DFT results

| Formula | Space group | System | Method | Remark | Result | measured |
|---|---|---|---|---|---|---|
| RhPt2Sb | No. 123 | - | r2SCAN | - | interband ε2 at 3 eV 22; interband ε2 at 5 eV 9.8 | - |
| WLaO4F | No. 12 | - | r2SCAN | - | avg. Bader charge (La) 2.34 e; avg. Bader charge (W) 2.97 e; avg. Bader charge (O) -1.13 e; avg. Bader charge (F) -0.79 e | - |
| In3Ca4 | No. 148 | - | r2SCAN | - | mean Ca Bader volume 16.5 Å³; mean In Bader volume 46.9 Å³ | - |
| Tl2TiB2O6 | No. 166 | - | HSE06 | - | calculated direct band gap 3.88 eV; calculated band-gap energy (incl. SOC) 3.75 eV; calculated minimum vertical band gap in the presence of SOC 3.88 eV | - |
| strontium hafnate | No. 148 | - | GLLB-SC | - | calculated smallest direct gap 8.350 eV | SrHfO3 (Pnma): band gap = 6.1 eV (film, spectroscopic ellipsometry) |
| antimony tetroxide | No. 33 | - | r2SCAN | without LO-TO splitting | top zone-centre optical mode 809 cm⁻¹ | - |
| Pt0.619Hf0.381Se2 | P-3m1 | random alloy | r2SCAN+rVV10 | - | mixing enthalpy ΔH_mix 52.9 meV atom⁻¹; solid-solution interaction parameter W 0.672 eV per shared site; net spin magnetic moment per atom 0.00 μ_B/atom; theoretical density 8.18 g/cm^3; V/V_Vegard − 1 3.4 % | - |
| RhNbGe | No. 216 | - | r2SCAN | - | strongest infrared line wavenumber 243 cm⁻¹; integrated intensity of the strongest infrared absorption band 1583 km/mol; total infrared intensity 1601 km/mol; ωLO,max 290 cm⁻¹ | - |
| FeLiO6Cl | No. 149 | - | MACE-MPA-0 (machine-learned potential) | - | lowest optical-branch frequency at the BZ center (negative for an imaginary mode) 108.7 cm⁻¹ | - |
| C18H12N2O6 | No. 2 | - | HSE06 | - | calculated VBM–CBM gap 3.0 eV | - |
| Sn2CuZr | No. 129 | - | r2SCAN | - | formation energy from the elements -0.3 eV atom⁻¹ | - |
| Tm4Na5Si4O16F | No. 82 | - | r2SCAN | - | mean Na Bader volume 8.3 Å³; mean Tm Bader volume 11.8 Å³; mean Si Bader volume 2.7 Å³; mean O Bader volume 14.9 Å³; mean F Bader volume 11.2 Å³ | - |